First-principles data

Formula & Symmetry & System & Functional & Result & experiment \\
\hline
germanium-III & - & (001)-plane biaxial strain: +3% & N12-SX & calculated smallest direct gap 0.565 eV & - \\
Ag$_2$ZnSnS$_3$Te & Cm & - & MN15 & calculated smallest direct gap 2.309 eV & - \\
Mg$_2$Cd$_8$S$_6$TeSe$_3$ & Pm & under an applied pressure of 6 GPa & TASK & calculated smallest direct gap 2.413 eV & - \\
cubic zinc(II) sulfide & - & shear strain of +6.75% between the [110] and [001] directions & HSE06 & calculated smallest direct gap 3.052 eV; energy relative to the unstrained cell 13.66 meV/atom; shear stress 3.245 GPa & unstrained ZnS (F-43m): band gap = 3.72 eV (single crystal, 300 K) \\
ScSCl & Pmmn & two-dimensional crystal, 3 layers thick & GW (G0W0@r2SCAN) & calculated smallest direct gap 4.074 eV & - \\
dipotassium ditelluride (KTe) & Pbam & - & SOGGA11 & calculated smallest direct gap 1.037 eV & - \\
RbKH$_2$I$_4$ & I422 & +3% [100] uniaxial strain & r²SCAN & calculated smallest direct gap 4.226 eV & - \\
gallium aluminum arsenide Ga$_2$Al$_3$As$_5$ & I$\bar{4}$m2 & - & HSE06 & calculated smallest direct gap 2.084 eV & - \\
indium aluminum sulfide InAlS$_2$ & I4/mcm & (100) slab, film 3.9 angstroms in thickness & PBEsol & calculated smallest direct gap 0.453 eV & - \\
C$_8$H$_8$BrNO$_2$ & P2$_1$ & under an applied pressure of 2 GPa & rVV10 & calculated smallest direct gap 2.412 eV & - \\
Ge$_2$Sn$_3$ZnO$_6$ & P4mm & under an applied pressure of 2 GPa & DD-PBE0 & calculated smallest direct gap 1.712 eV & - \\
Ba2Sr2Se3Te & Pmmm & +2% biaxial strain in the (001) plane, other dimensions held & sX-LDA & calculated smallest direct gap 2.313 eV & - \\